DFT results

Formula  Symmetry  System  expt.  Functional  Remark  Result
tetradymite (Bi2STe2)  R-3m, rhombohedral  substitutional N impurity at the S site, in the growth environment that most promotes this defect  -  r²SCAN+rVV10 with HSE06 band edges  -  ΔE_f(q = +1) with the Fermi energy at the VBM 4.40 eV; ΔE_f(q = 0) with the Fermi energy at the VBM 3.70 eV; ΔE_f(q = -1) with the Fermi energy at the VBM 3.71 eV
double perovskite Ba2DyO6Sb  -  missing Sb atom, in the growth environment that most promotes this defect  -  r²SCAN with HSE06 band edges  -  formation energy with the Fermi level at midgap 4.27 eV
HfS6SnZr  Cm, monoclinic  +1% biaxial strain parallel to (001)  -  rVV10  without LO-TO splitting  top zone-centre optical mode 316 cm^-1
Al3Be2Hf3Ni  P-62m, hexagonal  -  -  DFT (r2SCAN)  -  bulk resistivity times mean free path along the axis where the product is largest 22.9 ×10⁻¹⁶ Ω m²
AuO2Sr  C2/m, monoclinic  -  -  hybrid DFT (HSE06)  -  computed energy band gap 2.9 eV
Ni3VZr2  R-3m, rhombohedral  -  -  r²SCAN+rVV10  -  mean density of states in a window of roughly ±0.2 eV centred on E_F 1.218 states/eV per atom
O8V3Zn2  P1, triclinic  600 K  -  r²SCAN+U  -  lattice contribution to the thermal conductivity 4.0 W/(m K); monoisotopic lattice thermal conductivity 4.0 W/(m K); κ_lat (grain size 100 nm) 2.9 W/(m K); lattice thermal diffusivity (D_lat) 1.1 mm²/s; volumetric heat capacity at constant volume 3.51 MJ/(m³ K); heat-capacity-weighted anharmonic linewidth-to-frequency ratio in percent 6.6
Sc5Ga2Te  I4/mcm  -  -  DFT (r2SCAN)  -  magnetic Curie temperature 297 K; mean-field estimate of the ordering temperature 393 K; Θ_CW 391 K; magnon energy bandwidth 535 meV
rock-salt titanium carbide  -  -  volume 10.13 Å³/atom (diffraction)  hybrid DFT (HSE06)  -  mean atomic volume 10 A^3/atom
GeSbTe3  R-3  temperature: 300  -  r²SCAN+rVV10  -  lattice thermal conductivity along the c axis at 300 K (BTE, r2SCAN) 0.73 W/(m K)
Sr2ZnF6  Cmce  -  -  DFT (r2SCAN)  has imaginary modes  high-frequency dielectric constant ε_∞ 2.31; refractive index 1.52; birefringence Δn 0.023; below-gap reflectance 0.042; electronic polarizability α_e 9.11 Å³ per formula unit; frequency of the highest polar LO mode 536 cm^-1
La5Ni6Al11  Cmmm  -  -  DFT (r2SCAN)  -  number of electrons in occupied 3p states per Al atom 2.2; centre of gravity of the occupied Al 3p states with respect to the Fermi energy -3.03 eV